DFT results

## RhTeCl in C2/m
r2SCAN+D4 results
density: 6.27 g/cm³
energy above competing phases: -42 meV/atom

## InAl₂N₃ in P3̄m1
GW (G₀W₀@PBE) results
calculated smallest direct gap: 4.114 eV

## B2 ScRu in Pm3̄m
DFT-LDA results
density of states within about 0.2 eV of the Fermi level: 0.852 states/eV per atom
mean Fermi velocity: 5.503 10⁵ m/s
shear modulus (Hill average): 59.81 GPa
Young's modulus (Hill average): 160.4 GPa
elastic constant C11: 277.1 GPa
elastic constant C12: 113.3 GPa
experiment: Young's modulus 155 GPa (B2)

## LiAgIn₂Se₄ in I4̄
r2SCAN+rVV10 results
volume: 27 Å³ per atom

## CaYIr₄ in F4̄3m
r2SCAN meta-GGA results
magnetic moment: 0.0 μB per atom

## LuCu₂Se₂I in R3m
HSE06 hybrid DFT results
formation energy: -1.0 eV per atom

## HfTi₂C₃ in I4/mmm
r2SCAN meta-GGA results
density of states within about 0.2 eV of the Fermi level: 0.125 states/eV per atom
shear modulus (Hill average): 187.5 GPa
Young's modulus (Hill average): 449.8 GPa
elastic constant C11: 500.1 GPa
elastic constant C12: 128.6 GPa
elastic constant C13: 116.2 GPa

## rock salt sodium fluoride in Fm3̄m, -1% (111) biaxial strain
DFT (PBE) results
static dielectric constant: 5
experiment: unstrained NaF (Fm-3m): static permittivity 5.1

## HfCoGe in Pnma
r2SCAN meta-GGA results
shear modulus: 78 GPa

## 8H-silicon carbide, +0.75% (0001) biaxial strain
PBE+D2 results
calculated band gap: 1.8 eV
experiment: unstrained SiC (8-layer polytype, P63mc): band gap 2.8 eV (optical)

## carbon in Fd3̄m, uniaxially strained by +0.8% along [001]
PBE+D4 results
hole mass (harmonic mean over directions): 0.343 m_e
energy relative to the unstrained cell: 1.181 meV/atom
uniaxial stress, positive in tension: 8.327 GPa
experiment: unstrained C (diamond, Fd-3m): hole mass 0.75 m_e (Hall effective mass)

## K3Fe2Cl9 in Cm
r2SCAN+U+rVV10 results
largest atomic moment: 3.97 μB
magnetisation: 0.00 T
lead of parallel spins over the best other order: -60 meV per magnetic atom

## CaMgCu₂As₂ in Pnnm
r2SCAN meta-GGA results
formation energy: -0.6 eV per atom

## La₃YTe₆ in R3̄c
r2SCAN+rVV10 results
density: 6.33 g/cm³
energy above competing phases: 64 meV/atom
cohesive energy: 4.98 eV/atom

## MoBr2F in C2/m
r2SCAN+rVV10 results
magnetic moment: 0.0 μB per atom

## Ca₂BiVO₆ in Cmc2₁
r2SCAN, static, by perturbation theory results
powder's static d: 1.88 pm/V
static d for like polarisations in the best direction: 3.97 pm/V